Calculations on Ti₇Nb₉ [P4̄3m] with DFT-r2SCAN yield a volume of 18 Å³/atom. Calculations on cubic BaF2 [Fm-3m] (-1.5% uniaxial strain along [110]) with PET-OMAD-S (machine-learned potential) yield a volume of 19 Å³/atom. When unstrained BaF2 (Fm-3m) is measured, the volume is 19.86 Å³/atom (diffraction). With DFT-r2SCAN, we obtain for La₃Ga [Cmcm] a volume of 33 Å³/atom. With DFT-r2SCAN, we obtain for Rb₂NbOCl₅ [I4mm] a volume of 28 Å³/atom. With DFT-PBEsol, we obtain for Li₂CN₂ [I4/mmm] ((001) biaxial strain, ε = +1.5%) a volume of 12 Å³/atom. In experiments on unstrained Li2CN2 (I4/mmm), the volume is 11.78 Å³/atom (diffraction). With DFT-r2SCAN, we obtain for CsTa(BO3)2 [R-3m] a volume of 19 Å³/atom. Experimentally, CsTa(BO3)2 (Pmn21) has a volume of 14.41 Å³/atom (diffraction). With r2SCAN+rVV10, we obtain for KBa₂SbO [Cmcm] a volume of 31 Å³/atom. With r2SCAN+rVV10, we obtain for LiHgAs [F4̄3m] a volume of 21 Å³/atom. With DFT-r2SCAN, we obtain for Y2NiO2 [I4/mmm] a volume of 17 Å³/atom. Calculations on NbVO₂(PO₄)₂ [P4/n] with r2SCAN+rVV10 yield a volume of 11 Å³/atom. Calculations on ZnGeSbP [Pna2₁] with r2SCAN+rVV10 yield a volume of 24 Å³/atom. Calculations on AgRhGeO4 [Pnma] with DFT-r2SCAN yield a volume of 13 Å³/atom.